DFT results

r2SCAN meta-GGA gives the Sr-Ag-In compound Sr2AgIn8 (P4/mmm) an interband ε2 (3 eV) of 6.2 and an interband ε2 (5 eV) of 3.9.
DD-r2SCANH with spin-orbit coupling predicts that M'-YTaO4 (P2/c) has a calculated band gap of 6.62 eV. Experiment gives it an optical gap of 5.1 eV (at an unstated temperature, from absorption and luminescence, on a powder).
r2SCAN meta-GGA gives Co2PdPt6 (C2/m) a field gradient Vzz (Co) of -1.82 ×10²¹ V/m², a quadrupole coupling size (Co) of 18.5 MHz, a highest NQR line (Co) of 3.89 MHz, a field gradient Vzz (Pd) of -3.11 ×10²¹ V/m² and a field gradient's asymmetry (Pd) of 0.53.
DFT (PBEsol) gives calcium silver phosphide (CaAg4P2) (Cmmm) ((001)-plane biaxial strain: -1.6%) a density of states within about 0.2 eV of the Fermi level of 0.237 states/eV per atom, an energy relative to the unstrained cell of 4.148 meV/atom and a mean in-plane stress, positive in tension of -2.481 GPa.
r2SCAN+rVV10 with HSE06 band edges gives Cu3Au(111) on ZrO2(100) (polar orthorhombic hafnia structure) an electron barrier of 1.51 eV.
mTASK gives the Zr-Au-Al-Ga compound Zr4Au4AlGa3 (P-43m) an onset of strong absorption (10 per μm) of 1.501 eV, a reflectance at 589 nm of 47.84 %, a refractive index at 589 nm of 5.158, an extinction coefficient at 589 nm of 1.278, a refractive index at 193 nm of 1.365 and an extinction coefficient at 193 nm of 1.790.
r2SCAN meta-GGA gives lithium manganese nitride (Li5MnN4) (Pmmn) a nearest neighbours (Mn–N) of 1.69 Å and a nearest neighbours (Li–N) of 2.03 Å.
r2SCAN+rVV10 gives Ba6TeSe5 (C2/m) (at 600 K) a lattice thermal conductivity within one 100 nm grain (a) of 1.8 W/(m K), a lattice thermal conductivity within one 100 nm grain (b) of 1.7 W/(m K) and a lattice thermal conductivity within one 100 nm grain (c) of 1.8 W/(m K).
r2SCAN+U+rVV10 predicts that lead indium titanium bromide (PbInTiBr6) (P1) has a hole mass within layers of 2.7 m_e, a hole density of states mass of 2.1 m_e, an effective density of valence states at 300 K of 7.6e+19 per cm³, a distance to the next valence band of its spin of 0.64 eV and a distance to the valence top of the other spin of 0.48 eV.
r2SCAN+rVV10 gives manganese scandium sulfide (Mn2Sc2S5) (P2/c) a volume of 21.2 Å³ per atom.
r2SCAN meta-GGA gives SiSb (P-6m2) a formation energy of 0.12 eV per atom.
r2SCAN+rVV10 gives the (100) face of tin telluride (SnTe) (Pnma) (Sn-terminated, with Te beneath) an outer atoms move out from slab middle (Sn) of -0.08 Å.
HSE06 hybrid DFT predicts that Cd on In's site next to Sn on In's site in zinc-blende InP (F-43m) has a net spin moment (charge 0) of 0 μB.
r2SCAN meta-GGA gives the Co-Rh-Pd compound Co4RhPd (F-43m) a net magnetic moment of 1.51 μB per atom.
DFT-LDA predicts that zirconium palladium antimonide (Zr2PdSb3) (P-4m2) has a density of 8.50 g/cm³, an energy above competing phases of 69 meV/atom and a states at Fermi level of 0.50 per eV per atom.
r2SCAN meta-GGA gives the Ca-Pd-Al compound CaPd2Al10 (Cmcm) an absorption of a small sphere in water (400 to 700 nm) of 9.3 μm²/μm³ and an absorption of a small sphere in water (700 to 1350 nm) of 2.8 μm²/μm³.